Calculated properties

## CuMgSi3N5 (Cc)
r²SCAN+rVV10 results
theoretical energy band gap: 1.98 eV

## Bi$_{2}$Se$_{2}$Te (Immm)
HSE12 results
theoretical energy band gap: 1.04 eV
measured: Bi2Se2Te (alloy, R-3m): band gap = 0.25 eV (ARPES at 10-80 K)

## LuCuO2 (R-3m)
hybrid DFT (HSE06) results
theoretical energy band gap: 3.91 eV

## C$_{17}$H$_{13}$NO$_{4}$ (P2$_{1}$)
hybrid DFT (HSE06) results
theoretical energy band gap: 3.54 eV

## ZnWN$_{2}$ (P6$_{3}$mc)
r²SCANh results
theoretical energy band gap: 0.44 eV

## Cs$_{2}$AuVS$_{4}$ (Fddd)
hybrid DFT (HSE06) results
theoretical energy band gap: 1.95 eV

## aluminium selenide (Pna2$_{1}$), under uniaxial strain of +0.8% in the [100] direction
hybrid DFT (HSE06) results
theoretical energy band gap: 1.84 eV
measured: unstrained Al2Se3 (defect wurtzite, P63mc): band gap = 3.1 eV (300 K)

## C$_{4}$H$_{8}$N$_{12}$O$_{6}$ (P2$_{1}$/c)
hybrid DFT (HSE06) results
theoretical energy band gap: 3.16 eV

## Ti$_{3}$Pd$_{4}$Zn$_{4}$ (Immm)
DFT (r2SCAN) results
theoretical energy band gap: 0.00 eV

## LaCu$_{2}$Al$_{3}$ (P6/mmm)
hybrid DFT (HSE06) results
theoretical energy band gap: 0.00 eV

## Ca$_{3}$Ge$_{2}$N$_{2}$ (P2$_{1}$/m)
hybrid DFT (HSE06) results
theoretical energy band gap: 0.00 eV

## Na$_{6}$MnS$_{4}$ (P6$_{3}$mc)
hybrid DFT (HSE06) results
theoretical energy band gap: 3.01 eV